Simulation summary

Calculations on a (010) slab of ZrSrSe3 in Pnma, orthorhombic (7.9-Å-thick slab) with HISS yield a computed band-gap energy of 2.48 eV.
With r2SCAN, we obtain for cotunnite-type CaH2 a hole effective mass along [010] of 1.3 m0, an effective mass of holes in the a direction of 1.6 m0 and an effective hole mass along the crystallographic c axis of 3.4 m0.
With r²SCAN+rVV10, we obtain for AuHgTe2 in C2/m, monoclinic an energy of the chalcopyrite polymorph relative to this structure of 57 meV per atom.
Calculations on Sr2VWO6 in C2/m with r²SCAN+U yield a distance to the convex hull of 0.0 meV per atom and a calculated density of 6.82 g/cm^3.
With r2SCAN, we obtain for Y2RuPdGa4 in Amm2 a ⟨V_Bader⟩(Y) of 15.3 Å^3, a ⟨V_Bader⟩(Ru) of 22.1 Å^3, a ⟨V_Bader⟩(Pd) of 21.5 Å^3 and a ⟨V_Bader⟩(Ga) of 18.0 Å^3.
Calculations on C9H10EuNO12 in P-1, triclinic with r²SCAN+rVV10 yield a ⟨V_Bader⟩(N) of 12.8 Å^3, a ⟨V_Bader⟩(H) of 2.2 Å^3, a ⟨V_Bader⟩(Eu) of 14.6 Å^3, a ⟨V_Bader⟩(C) of 7.1 Å^3 and a ⟨V_Bader⟩(O) of 16.6 Å^3.
With PET-OMat-S (machine-learned potential), we obtain for Zn3Ni2Ba in Cmcm, orthorhombic (sheared by +2.25% between the [001] and [010] axes) a total energy per atom referenced to zero strain of 1.232 meV per atom and a shear stress component of 0.962 GPa.
With r2SCAN, we obtain for BiPd5Mg in P4/mmm, tetragonal a D(EF) of 0.35 per eV per atom.
With r2SCAN, we obtain for HfPt2Ge in Cmcm, orthorhombic a ⟨V_Bader⟩(Pt) of 20.1 Å^3, a ⟨V_Bader⟩(Hf) of 13.0 Å^3 and a ⟨V_Bader⟩(Ge) of 13.3 Å^3.
Calculations on CaC2-type BaC2 with PBEsol yield a unit-cell parameter a of 4.313 angstrom and a length of lattice vector c of 7.170 angstrom. Measurements on it find a = 4.39, c = 7.05 Å.
With r²SCAN+rVV10, we obtain for a random solid solution of CaSrN in R-3m, rhombohedral an average volume per atom of 26.5 Å³/atom.
With r2SCAN, we obtain for ScSi4B18C in C2/m, monoclinic (absolute temperature 300 K) a median MFP of heat-carrying phonons of 99 nm, a median group velocity of heat-carrying phonons of 5.6 km/s and a median τph (heat carriers) of 19 ps.
With r2SCAN, we obtain for Ga2Cu2Sc3 in Immm, orthorhombic a μ_0M_s of 0.049 T and a degree of spin polarisation at the Fermi energy of 24 %.
Calculations on PtSbS in P2_13, cubic with r2SCAN yield a Fermi-level DOS including spin-orbit effects of 0.42 per eV per atom.
With HISS+SOC, we obtain for ordered HgSe0.5Te0.5 in P3m1, trigonal (lattice fixed to that of Cd2SeTe) (remark: doubtful: the k-mesh, or the interpolation on it, may be too coarse) a computed band-gap energy of 0.33 eV.
Calculations on electrons in Rb2MgH4 in Pnma with HSE06 with spin–orbit coupling yield a Seebeck coefficient at 300 K and a carrier concentration of 1e+18 cm⁻³ of -567 μV/K, a Seebeck coefficient at 300 K and a carrier concentration of 1e+19 cm⁻³ of -370 μV/K, a Seebeck coefficient at 300 K and a carrier concentration of 1e+20 cm⁻³ of -184 μV/K and a Seebeck coefficient at 300 K and a carrier concentration of 1e+21 cm⁻³ of -33 μV/K.
With r2SCAN, we obtain for the (110) surface of LaY4In5 in P4/mmm (ending in LaY4In5 over LaY4In5) a vacuum work function of 3.43 eV.
With r²SCAN+rVV10, we obtain for PtSrSb in I4_1md, tetragonal an imaginary part of the dielectric constant due to interband transitions at 3 eV of 8.3 and an imaginary part of the dielectric constant due to interband transitions at 5 eV of 6.3.
Calculations on the (010) surface of GaAl2As3 in Cmc21 (10.4 Å film) with HSEsol yield a surface electron affinity χ of 3.73 eV.
With r2SCAN, we obtain for CaAgRuF6 in P42nm a distance to the convex hull of 70 meV per atom, an atomization energy per atom of 4.30 eV atom⁻¹ and a calculated density of 4.44 g/cm^3.
With r2SCAN, we obtain for Mn2Cu3Sr4O4S4 in Ibam, orthorhombic a mean net atomic charge of Sr from Bader analysis of 1.53 e, a mean net atomic charge of Cu from Bader analysis of 0.41 e, a mean net atomic charge of Mn from Bader analysis of 1.52 e, a mean net atomic charge of O from Bader analysis of -1.39 e and a mean net atomic charge of S from Bader analysis of -1.21 e.
With HSE06, we obtain for KZnP in P63/mmc an ion-clamped dielectric constant of 6.40, a real part of the refractive index of 2.53, a n_max − n_min of 0.723, a reflectance R (hν < Eg) of 0.188 and an electronic polarizability of 11.1 Å³ per formula unit.
With r2SCAN, we obtain for Co2B in I4/mcm, tetragonal a real part ε1 of the complex permittivity for 633 nm light of -1.2 and an imaginary dielectric function ε2(633 nm) of 22.
Calculations on Rb2CdThSe4 in P2/m with r²SCAN+rVV10 yield a distance to the convex hull of 40 meV per atom, an atomization energy per atom of 4.03 eV atom⁻¹, a calculated density of 5.58 g/cm^3 and a formation enthalpy with spin-orbit coupling of -1.512 eV atom⁻¹.